Simulation summary

Within HISS, Cl3 Cs1 (space group R-3m) is found to have a lowest optical phonon at the zone centre (negative if imaginary) of -51.90 cm⁻¹. Within PET-OMat-S (machine-learned potential), Cd1 Se2 Te2 Zn3 (space group R3m) (+2.25% uniaxial deformation along [11-20]) is found to have a lowest optical phonon at the zone centre (negative if imaginary) of 27.83 cm⁻¹. K2Cd2OSe2 (space group C2/m) (+3% biaxial strain in the (010) plane) was studied in HSE06 hybrid DFT, where its lowest optical phonon at the zone centre (negative if imaginary) equals 57.97 cm⁻¹. Within PET-OMat-S (machine-learned potential), B2 Fe1 V1 (space group Amm2) (at p = 10 GPa) is found to have a lowest optical phonon at the zone centre (negative if imaginary) of 284.9 cm⁻¹. When Li2O (Fm-3m) is measured, the electronic permittivity is 2.68 (infrared reflectivity) and the refractive index is 1.644 (antifluorite (C1), at 589 nm). Within DFT-LDA, antifluorite lithium oxide is found to have a lowest optical phonon at the zone centre (negative if imaginary) of 481.4 cm⁻¹, a mean electronic relative permittivity of 2.921, a long-wavelength refractive index (mean over directions) of 1.709 and a birefringence (extraordinary less ordinary index) of 0.000. Within PBEsol+D3(BJ), Li2HgTe2 (space group I4/mmm) is found to have a lowest optical phonon at the zone centre (negative if imaginary) of -44.74 cm⁻¹. Within GGA-PBEsol, copper selenophosphate (space group P-43m) (under biaxial strain of +1% in the (001) plane) is found to have a lowest optical phonon at the zone centre (negative if imaginary) of 58.24 cm⁻¹. Within r2SCAN meta-GGA, Hg1 Ru1 Zr2 (space group P4/mmm) (constrained to the Zr2RuZn lattice) is found to have a lowest optical phonon at the zone centre (negative if imaginary) of 99.63 cm⁻¹. Within rVV10, Al1 Ga1 Te3 (space group Cmc21) is found to have a lowest optical phonon at the zone centre (negative if imaginary) of 32.34 cm⁻¹. WC-type molybdenum mononitride (space group P-6m2) (shear strain of +1.5% between the [1-100] and [11-20] directions) was studied in PET-MAD-S 1.6 (machine-learned potential), where its lowest optical phonon at the zone centre (negative if imaginary) equals 305.6 cm⁻¹. Within r2SCAN meta-GGA, ZnGa2SeS3 (space group Cm) is found to have a lowest optical phonon at the zone centre (negative if imaginary) of 96.78 cm⁻¹, a mean electronic relative permittivity of 5.834 and a long-wavelength refractive index (mean over directions) of 2.415. Within GGA-PBEsol, Co3 Ga2 Sr1 (space group P6/mmm) is found to have a lowest optical phonon at the zone centre (negative if imaginary) of 66.69 cm⁻¹. Au1 Mn1 O2 (space group C2/m) was studied in HSE06 hybrid DFT (remark: not the ground state), where its lowest optical phonon at the zone centre (negative if imaginary) equals 103.9 cm⁻¹. VAg (space group P4/nmm) was studied in GGA-PBEsol, where its lowest optical phonon at the zone centre (negative if imaginary) equals 51.17 cm⁻¹. Within GGA-PBEsol, Al3 As5 B2 (space group I-4m2) is found to have a lowest optical phonon at the zone centre (negative if imaginary) of 64.31 cm⁻¹, a mean lattice thermal conductivity at 300 K of 29.68 W/(m K), a lattice thermal conductivity across the c axis at 300 K of 35.48 W/(m K) and a mean lattice thermal conductivity at 300 K with a single isotope of each element of 30.32 W/(m K). Within PET-OMat-S (machine-learned potential), NaRuF6 (space group R-3) (-0.5% biaxial strain in the (0001) plane) (remark: doubtful: it relaxed to a cell whose proportions differ from the given one's by over 8%) is found to have a lowest optical phonon at the zone centre (negative if imaginary) of 48.98 cm⁻¹. As1 La6 P1 Se4 (space group C2/m) was studied in PET-OMat-S (machine-learned potential), where its lowest optical phonon at the zone centre (negative if imaginary) equals 73.73 cm⁻¹. Within HSE06 hybrid DFT, SrAuCuSi2 (space group I-4m2) is found to have a lowest optical phonon at the zone centre (negative if imaginary) of 73.78 cm⁻¹.